Computed values

Ag4Ga in I4/m
functional: r2SCAN
states at the Fermi level per eV per atom of its element (Ag 4d): 0.046
states at the Fermi level per eV per atom of its element (Ga 4s): 0.12
states at the Fermi level per eV per atom of its element (Ga 4p): 0.51

Sr$_{2}$Pd$_{3}$AuGa$_{4}$ in P$\bar{4}$m2
functional: r2SCAN
states at the Fermi level: 0.48 per eV per atom

La$_{2}$PdAg$_{3}$ in Pmm2
functional: r2SCAN
states at the Fermi level: 0.78 per eV per atom

Co2Ge3Si in Aem2
functional: TASK
density of states within about 0.4 eV of the Fermi level: 0.328 states/eV per atom

Ho$_{2}$CuGe$_{4}$O$_{12}$ in P$\bar{1}$
functional: r2SCAN+U
remark: 4f levels left out
energy above hull: 21 meV/atom
density: 5.85 g/cm³
net moment without 4f moments: 1 μB per formula unit

Pm$\bar{3}$m CsPbBr$_{3}$(110)/P6$_{3}$/mmc WSe$_{2}$(0001) stack
functional: r2SCAN+rVV10 with HSE06 band edges
valence offset (film less substrate): -0.118 eV
conduction offset (film less substrate): -0.511 eV

CrIr$_{3}$ in Pm$\bar{3}$m, +3% uniaxial deformation along [111]
functional: r2SCAN
remark: without LO-TO splitting
highest zone-center phonon frequency: 203 cm⁻¹

Ga$_{4}$Sb$_{3}$As in I$\bar{4}$2m
functional: r2SCAN+rVV10
rms displacement along one axis at 298 K (Ga): 0.103 Å
rms displacement along one axis at 298 K (Sb): 0.095 Å
rms displacement along one axis at 298 K (As): 0.093 Å

MgZr$_{3}$N in Pmmm, neutral missing N atom, cell size N$_{atoms}$ = 30
functional: r2SCAN
mean outward shift of the defect site's first shell of neighbours: 0.000 Å
largest shift of a host atom: 0.087 Å

Ce2Sn5 in Cmmm, 119Sn Mössbauer spectrum
functional: r2SCAN
mean isomer shift against CaSnO3 or SnO2: 2.34 mm/s

LiAg2Si in Fm-3m, on the lattice of LiCu2Si
functional: r2SCAN
resistivity at 300 K: 3 μΩ cm

RbIO4 in I41/a
functional: r2SCAN
remark: without LO-TO splitting
highest zone-center phonon frequency: 860 cm⁻¹
experiment: highest zone-centre phonon 853.3 cm⁻¹ (powder, 293 K, Raman)

Li$_{3}$Sc$_{3}$HfS$_{8}$ in R$\bar{3}$m
functional: r2SCAN
energy above hull: 3 meV/atom
cohesive energy: 5.10 eV/atom
density: 3.41 g/cm³
formation energy with spin-orbit coupling: -1.980 eV/atom

InBO2 in P41
functional: r2SCAN
spontaneous polarisation: 12.4 μC/cm²
switching barrier upper bound: 34.3 meV/atom
polar well depth upper bound: 34.3 meV/atom
ideal switching field upper bound: 45.3 MV/cm
non-polar reference's energy above the crystal: 34.3 meV/atom

(100)-oriented K$_{3}$SbSe$_{3}$ surface in P2$_{1}$3, top layer Se, then 2 K
functional: r2SCAN+rVV10
outer atoms move out from slab middle (Se): 0.05 Å

Ti$_{4}$WC$_{5}$ in R$\bar{3}$m
functional: r2SCAN, for the best-conducting or the mean polarisation
remark: above a zero of ε1 at 0.47 eV that is too damped to count
energy of the lowest plasmon for the best-conducting or the mean polarisation: 12.51 eV

Mg3RhCu2 in P4/mmm
functional: r2SCAN
mean Bader basin volume (Mg): 5.6 Å³
mean Bader basin volume (Rh): 26.1 Å³
mean Bader basin volume (Cu): 23.7 Å³

samarium chromite (SmCrO$_{3}$) in Pnma
functional: r2SCAN
remark: 4f moments left out
largest atomic moment: 2.34 μB
magnetisation: 0.00 T
lead of parallel spins over the best other order: -48 meV per magnetic atom

Ag$_{2}$In$_{4}$Sn in Cm
functional: r2SCAN
mean Bader charge (Ag): -0.36 e
mean Bader charge (In): 0.22 e
mean Bader charge (Sn): -0.14 e

LaMgSn$_{6}$ in P4/mmm
functional: r2SCAN
states at Fermi level with spin-orbit coupling: 0.47 per eV per atom

Sr$_{2}$Ir$_{2}$Si$_{2}$B in C2/m
functional: r2SCAN
colour CIELAB (L*): 68
colour CIELAB (a*): -3
colour CIELAB (b*): 3
colour CIELAB (C*): 4

C$_{13}$H$_{14}$O$_{3}$S$_{2}$ in P2$_{1}$
functional: r2SCAN+rVV10
mean Bader basin volume (C): 10.8 Å³
mean Bader basin volume (H): 6.5 Å³
mean Bader basin volume (O): 17.1 Å³
mean Bader basin volume (S): 15.5 Å³

TiAuGa in F-43m
functional: r2SCAN
electron Frohlich coupling: 0.127
electron polaron binding: 3.8 meV
electron polaron mass: 0.85 m_e
hole Frohlich coupling: 0.204
hole polaron binding: 6.1 meV
mean longitudinal polar phonon: 30 meV

Pb$_{3}$SnTe$_{4}$ in P4/mmm
functional: r2SCAN+rVV10
bulk over shear modulus: 1.58
longitudinal sound speed: 3.28 km/s
transverse sound speed: 1.92 km/s
mean sound speed: 2.13 km/s
Debye temperature: 196 K
minimum lattice thermal conductivity: 0.38 W/(m K)

CsMg$_{4}$B$_{3}$N$_{6}$ in Immm
functional: r2SCAN
shear modulus: 26 GPa
Young's modulus: 70 GPa

Ni$_{2}$P$_{2}$Se$_{3}$S$_{3}$ in P1
functional: r2SCAN+rVV10
vibrational free energy (50 K): 43 meV/atom
vibrational free energy (100 K): 40 meV/atom
vibrational free energy (200 K): 24 meV/atom
vibrational free energy (298 K): -1 meV/atom
vibrational free energy (600 K): -118 meV/atom
vibrational free energy (1000 K): -332 meV/atom

SrYO(BO$_{3}$) in Amm2
functional: r2SCAN
net magnetic moment: 0.0 μB per atom

amorphous Ge18S82
functional: r2SCAN+rVV10
remark: a learned potential made the glass
density: 2.36 g/cm³

thiogallate-type cadmium thioaluminate
functional: DD-r2SCANH with spin-orbit coupling
excess of the least direct gap over the band gap by DD-r2SCANH: 0.04 eV

Ba$_{7}$Ca$_{5}$ in Cmmm
functional: r2SCAN
electrons per atom (filled shells, Ba 5p): 6.0
band centre from the Fermi level (filled shells, Ba 5p): -14.59 eV

NASICON-type CsHf$_{2}$(PO$_{4}$)$_{3}$
functional: HSE06
electronic permittivity: 2.79
refractive index: 1.67
birefringence: 0.039
reflectance below the gap: 0.063
electronic polarisability: 23.6 Å³ per formula unit

VW7 in P4/mmm
functional: PBEsol
lowest optical phonon at the zone centre (negative if imaginary): 130.6 cm⁻¹